r²SCAN run on alpha-Zr finished: Vzz at the Zr nucleus = 4.63 ×10²¹ V/m², asymmetry parameter of the electric field gradient at Zr = 0.00, absolute value of the nuclear quadrupole coupling constant of zirconium = 19.7 MHz, highest pure quadrupole resonance frequency of zirconium = 5.91 MHz [observed: quadrupole coupling = 18.7 MHz (for Zr, for ⁹¹Zr, at 4.2 K, by nuclear magnetic resonance, on a polycrystal)]
r²SCAN run on CaBe(CO3)2 (C2, monoclinic), (001) surface finished: surface energy = 0.62 J/m²
r2SCAN+U run on BaW16O42(P2O7)2 (C2/m) finished: number of electrons in occupied 2p states per O atom = 4.8, occupied O 2p band center relative to the Fermi level = -5.57 eV
PBEsol run on MnPdP (Pmmn), spins parallel finished: a-axis lattice constant = 3.622 Å, length of lattice vector b = 3.626 Å, c = 5.857 Å, density = 8.303 g/cm³, ⟨dNN⟩ = 2.276 Å
HSE06 run on K3Ge(OH)S3·H2O (P-1, triclinic) finished: calculated minimum direct energy gap = 4.50 eV, calculated SOC-corrected band gap = 4.39 eV [observed: band gap = 3.7 eV (triclinic)]
r²SCAN run on La3Ni2In3 (C2/m), (20-1) surface, ending in half a plane of La over In finished: surface energy = 0.94 J/m²
PBEsol run on Hf2TiN2 (R-3m, rhombohedral), [0001]–[1-100] shear strain: +3.38% (remark: doubtful: the average over energy may be far from the value at the Fermi level itself, and can even change the other way) finished: DOS near EF (about ±0.2 eV) = 0.496 states/eV per atom
r²SCAN run on Pd2Ge3 (Pnma) finished: ΔEf = -0.26 eV/atom
r²SCAN run on SrMgPd2In4 (Amm2, orthorhombic) finished: plasma energy ħω_p = 4.57 eV, root-mean-square Fermi velocity = 7.72 ×10⁵ m/s, ρλ = 19.3 ×10⁻¹⁶ Ω m², plasma frequency along the direction where it is lowest = 4.06 eV, highest plasma frequency ωp in any direction = 5.06 eV, electrical resistivity times electron mean free path (ρ·λ) for transport along the best axis = 15.9 ×10⁻¹⁶ Ω m²
r2SCAN+rVV10 run on K3PaTe4 (Cmmm, orthorhombic) finished: dNN(Pa–Te) = 2.93 Å, dNN(K–Te) = 3.39 Å
r²SCAN run on Li2HgSiO4 (I-42m, tetragonal) finished: volume per atom = 11.1 Å3/atom
r²SCAN run on Li2GeSiS4 (Pmn21, orthorhombic) finished: me* along b = 0.30 mₑ, electron effective mass along a = 0.57 mₑ, electron effective mass along c = 1.1 mₑ